Calculated properties

r2SCAN+rVV10 with HSE06 band edges predicts that the PbSe(110) [Fm-3m]/Te(10-10) [P3121] interface has an Ev(film) - Ev(substrate) of 0.43 eV.
BEEF-vdW gives SnHgAg2S3Se [Cm, no. 8] (ε_[010] = +2%, uniaxial) an elastic strain energy of 1.146 meV/atom and a longitudinal stress in uniaxial tension (+) or compression (−) of 0.684 GPa.
r2SCAN meta-GGA gives Ag7Pd2Ca3 [R-3m, no. 166] a volume per atom of 21 Å³/atom.
r2SCAN+rVV10 predicts that Ga2HgO4 [Fd-3m, no. 227] has an elastic shear modulus of 49 GPa and a modulus of elasticity of 134 GPa.
r2SCAN + SOC gives holes in Ca10P6O24Se [P-3, no. 147] (remark: The holes are so heavy that they may hop rather than move in bands, which the calculation assumes) a S at carrier concentration 1e+18 cm⁻³ and T = 900 K of 736 μV K⁻¹, a S at carrier concentration 1e+19 cm⁻³ and T = 900 K of 537 μV K⁻¹, a S at carrier concentration 1e+20 cm⁻³ and T = 900 K of 338 μV K⁻¹ and a S at carrier concentration 1e+21 cm⁻³ and T = 900 K of 132 μV K⁻¹.
a dielectric-dependent hybrid + SOC gives KNbO3/CaZrO3 on SrTiO3(001) an Ev(first layer) - Ev(second layer) of 0.253 eV, a theoretical band gap Eg of the first layer of 2.983 eV and a theoretical band gap Eg of the second layer of 6.229 eV.
r2SCAN meta-GGA gives W32Mo2N35 [Cmmm] a magnetization M of 0.0 μB/atom.
r2SCAN meta-GGA gives Zn2Au2Pd5 [C2/m, no. 12] an orbital-resolved DOS at EF for Pd 4d (eV⁻¹ per Pd atom) of 0.37, an orbital-resolved DOS at EF for Au 5d (eV⁻¹ per Au atom) of 0.089 and an orbital-resolved DOS at EF for Zn 3d (eV⁻¹ per Zn atom) of 0.005.
r2SCAN+rVV10 gives Mo substituting for Co in Co3Si [P63/mmc] (1 in 18) a DOS within ~0.4 eV of EF of 1.015 states/eV per atom.
WC gives CuWBa2O6 [I4/mmm, no. 139] (remark: doubtful: the run may have ended in a false, metastable or unconverged electronic or spin state) a DOS within ~0.2 eV of EF of 0.259 states/eV per atom and a highest spin moment of any atom of 0.000 Bohr magnetons.
r2SCAN+rVV10 predicts that MoHS [P21/m, no. 11] has a formation energy of -0.4 eV per atom.
r2SCAN shifted to the HSE06 gap gives Li4SeO5 [C2/c, no. 15] a direct absorption onset at α = 1 μm⁻¹ of 5.50 eV, a theoretical E_onset − Eg of 0.69 eV, a direct absorption onset at α = 10 μm⁻¹ of 5.91 eV, a direct absorption coefficient at 589 nm of 0.00 per μm and an ideal solar cell efficiency η (thickness L = 0.5 μm, direct absorption) of 0.0 %.
HSE06 hybrid DFT gives URh2Tl2S6 [C2/m, no. 12] a theoretical bandgap energy of 1.3 eV.
vdW-DF2 gives As2Se3 (diarsenic triselenide) [P-3m1, no. 164] (2 GPa) a volume per atom of 26 Å³/atom. Experiment gives As2Se3 (P21/c) at ambient pressure a volume of 25.62 Å³/atom (diffraction).
r2SCAN+rVV10 gives C9H14CdN3NaO10 [P-1, no. 2] an elastic shear modulus of 10.4 GPa, a modulus of elasticity of 27.8 GPa, a Poisson's ratio ν of 0.33, a density ρ of 2.21 g/cm^3, a bulk modulus of 19.8 GPa and a universal anisotropy factor AU of 3.7.
HSE06 hybrid DFT predicts that VBiCa2O6 [Cmc21, no. 36] has a theoretical min. direct gap of 4.22 eV, a theoretical band gap in the presence of spin-orbit coupling of 4.03 eV and a theoretical minimum direct band gap with spin-orbit coupling of 4.05 eV.
r2SCAN meta-GGA gives CaMgCdF6 [P42nm] a number of electrons in occupied 4d states per Cd atom of 10, a mean energy of the filled cadmium 4d states measured from the valence band edge of -4.50 eV, a number of electrons in occupied 2p states per F atom of 5.8 and a mean energy of the filled fluorine 2p states measured from the valence band edge of -1.47 eV.
r2SCAN meta-GGA gives LiH2PO3 (lithium dihydrogen phosphite) [Pna21, no. 33] (remark: signs depend on the cell's orientation) a piezoelectric constant d15 of -3.8 pC/N, a piezoelectric constant d24 of -2.0 pC/N, a piezoelectric constant d31 of -1.2 pC/N, a piezoelectric constant d32 of -6.2 pC/N and a piezoelectric constant d33 of 4.4 pC/N.
HSE06 hybrid DFT gives CoPtO2 delafossite ((10-10) plane strained biaxially by +3%, remaining dimensions unchanged) (remark: without LO-TO splitting) a highest phonon wavenumber at q = 0 (without LO–TO splitting) of 690 cm^-1. When unstrained CoPtO2 (delafossite, R-3m) is measured, the highest zone-centre phonon is 728 cm⁻¹ (A1g, highest of Raman-active modes only, Raman scattering).
r2SCAN meta-GGA gives CrNaP2S6 [P21/c, no. 14] an elastic shear modulus of 9.4 GPa, a modulus of elasticity of 23.9 GPa, a Poisson's ratio ν of 0.27, a density ρ of 2.38 g/cm^3, a bulk modulus of 11.1 GPa and a universal anisotropy factor AU of 7.8.
r2SCAN meta-GGA gives Zr3N [R-3c, no. 167] an unscreened intraband plasma energy of 3.06 eV, a minimum unscreened ħω_p over polarizations of 2.73 eV, a lowest plasmon frequency of 13.67 eV, a solar absorptance of an opaque sample of 46 %, a VLT (10 nm film) of 24 % and a hyperbolic bandwidth of 0.00 eV.
HSE06 hybrid DFT predicts that the (Ge_Ga + V_Ga) complex in monoclinic gallium sesquioxide (remark: the host may rearrange around Ge_Ga–v_Ga(+1); v_Ga(+2) can rearrange into a lower defect; the host may rearrange around v_Ga(+2); v_Ga can rearrange into a lower defect) has a binding energy (positive if bound) for Fermi level at the host's own trapped hole's level of -1.56 eV.
r2SCAN meta-GGA gives Al2CuPd4Y [R-3m, no. 166] an ε1 at 633 nm of -9.2 and an imaginary part of the relative permittivity at 633 nm of 10.
r2SCAN, of the electrons alone, at long wavelengths gives Cd7MgTe8 [F-43m, no. 216] a birefringence δ of 0.000 and an optical refractive index of 2.660.